Crystal, Space group, Case, Method, Remark, Calculated band-gap energy [eV], measured
ordered In0.25Al0.75P, #156, -, HSE06 hybrid DFT, -, 2.16, -
ZnAlInO4, #74, -, TASK, -, 3.82, -
tetragonal perovskite SrZrO3, -, -, r2SCAN meta-GGA, -, 4.23, -
Rb2TeO3, #150, -1.5% biaxial strain in the (0001) plane, HSE06 hybrid DFT, -, 4.79, -
Sm2Zr3O9, C2, -, HSE06 hybrid DFT, 4f levels left out, 5.48, -
Cu2CdSnS2Se2, C2, +0.75% biaxial strain in the (001) plane, M06-2X, -, 3.65, -
C10H8CoN2S2, #15, -, r2SCAN+rVV10, -, 1.60, -
chalcopyrite MgSiP2, -, -2% uniaxial strain along [110], HSE06 hybrid DFT, -, 2.09, "unstrained MgSiP2 (chalcopyrite, I-42d): band gap = 2.34 eV (UV-vis-NIR transmittance)"
La3BiMn8O20, #6, -, HSE06 hybrid DFT, -, 2.85, -
KMg4As3, R-3m, on the lattice of KMg4Sb3, DD-r2SCANH, -, 1.28, -
AcNb6Cl18, #148, -, r2SCAN+rVV10, -, 0.25, -
MgMnVO4, #20, -, HSE06 hybrid DFT, -, 2.67, -
Al3GaBP5, #8, +1% uniaxial strain along [001], DFT-LDA, -, 0.94, -
Rb2Pt2Cd, R-3m, -, r2SCAN+rVV10, -, 0.00, -
Sn3PO4F3, #146, -, DD-r2SCANH, -, 6.17, "band gap = 4.31 eV (powder, 295 K, diffuse reflectance)"
Mo4AuGeC2, P-6m2, "-2.4% uniaxial strain along [11-20], other dimensions held", DFT (PBEsol), -, 0.00, -